Ba5La2Cr2O11 in I4/mmm by r2SCAN+U -> average volume per atom 16 Å^3/atom
Ba2LuNbO6 in Fm-3m, no. 225 by DFT-r2SCAN -> average volume per atom 15 Å^3/atom
VMoCr2Ge in R3m, no. 160, spin polarization neglected by DFT-r2SCAN -> average volume per atom 13 Å^3/atom
lithium metasilicate in Cmc21, no. 36 by DFT-PBEsol -> average volume per atom 10 Å^3/atom [experimental value: volume 9.84 Å³/atom (diffraction)]